HSE06 gives Cs2Bi8Se13 (P21/m) a theoretical band gap of 1.00 eV.

HSE06 predicts that TiNb5Si3 (R3, rhombohedral) has a theoretical band gap of 0.00 eV.

r²SCANh gives TiSTe (I212121, orthorhombic) a theoretical band gap of 1.08 eV.

r2SCAN predicts that BaIn4Ga2 (Cmmm, orthorhombic) has a theoretical band gap of 0.00 eV.

HISS predicts that MgVO3 (Cmcm) has a theoretical band gap of 5.41 eV.

r²SCAN+U predicts that Fe3V2P6O24Te (P1, triclinic) has a theoretical band gap of 0.06 eV.

Experimentally, WO3 (monoclinic, P21/c) has a band gap of 2.8 eV. HSE06 predicts that tungstia (P63cm, hexagonal) has a theoretical band gap of 3.31 eV.

HSE06 gives La4CuAl3O12 (Im-3m, cubic) a theoretical band gap of 2.74 eV.

As measured, SiO2 (quartz, P3121) has a band gap of 9.0 eV (approximate). HSE06 predicts that silicon(IV) oxide (C2/c, monoclinic) has a theoretical band gap of 7.61 eV.

r2SCAN predicts that U2Ir3Si5 (Ibam) has a theoretical band gap of 0.00 eV.

r²SCAN+U predicts that LiGe2MoO6 (C2/c, monoclinic) has a theoretical band gap of 2.68 eV.

r²SCAN+rVV10 predicts that RbBSe3 (P21/c, monoclinic) has a theoretical band gap of 1.83 eV.

HSE06 predicts that Cd2HgBe2S5 (R3m) has a theoretical band gap of 2.00 eV.

HISS gives Fe3GaGe2 (Cmmm, orthorhombic) a theoretical band gap of 0.00 eV.

Measurements on VN (Fm-3m) find a band gap of 0 eV (NaCl type, a metal, no gap). HSE06 predicts that rock-salt VN (Fm-3m) has a theoretical band gap of 0.00 eV.

HSE06 predicts that Ru6AgCu (C2/m, monoclinic) (same cell size and shape as Co6AgCu) has a theoretical band gap of 0.00 eV.

HISS+SOC predicts that C4H4N6Te5 (P21/c) has a theoretical band gap of 1.46 eV.

HSEsol predicts that MoPt2-type VPt2 (-0.75% equibiaxial strain in (010)) has a theoretical band gap of 0.00 eV.

HSE06 predicts that Cu3MnO6 (Cmmm) has a theoretical band gap of 0.73 eV.

r²SCAN+rVV10 predicts that Ba3IrO5 (P4bm, tetragonal) has a theoretical band gap of 0.90 eV.

HSE06 predicts that SbAs3Se6 (P-1, triclinic) has a theoretical band gap of 1.84 eV.

HSE06 gives LiYSe2 (R-3m, rhombohedral) a theoretical band gap of 2.40 eV.

HSE06 predicts that Cd4Se3O (P-43m, cubic) has a theoretical band gap of 0.80 eV.

Experimentally, La2Hf2O7 (Fd-3m) has a band gap of 5.6 eV (film, photoconductivity). HSE06 predicts that pyrochlore LHO (Fd-3m, cubic) has a theoretical band gap of 5.95 eV.

As measured, BaZrN2 (P4/nmm) at ambient pressure has a band gap of 1.97 eV (polycrystal, optical absorption edge). MGGAC predicts that BaZrN2 (P4/nmm, tetragonal) (at 8 GPa) has a theoretical band gap of 1.57 eV.

HSE06 predicts that KErMgCl6 (P-31c, trigonal) (remark: 4f levels left out) has a theoretical band gap of 6.90 eV.

HSE06 predicts that CsCaZnF6 (C2/m, monoclinic) has a theoretical band gap of 0.69 eV.

HSE06 predicts that Al4SnS7 (Pmn21, orthorhombic) has a theoretical band gap of 3.87 eV.

GW (G0W0@r²SCAN) predicts that CaMgF4 (C2/c, monoclinic) has a theoretical band gap of 11.85 eV.

HSE06 gives Mg2HgZnSe4 (Pmm2, orthorhombic) a theoretical band gap of 2.01 eV.

HSE06 predicts that a random alloy of LaLu0.625Sc0.375O3 (Pnma) has a theoretical band gap of 6.00 eV.

HSE06 predicts that YMgZrN3 (Cmcm, orthorhombic) has a theoretical band gap of 1.75 eV.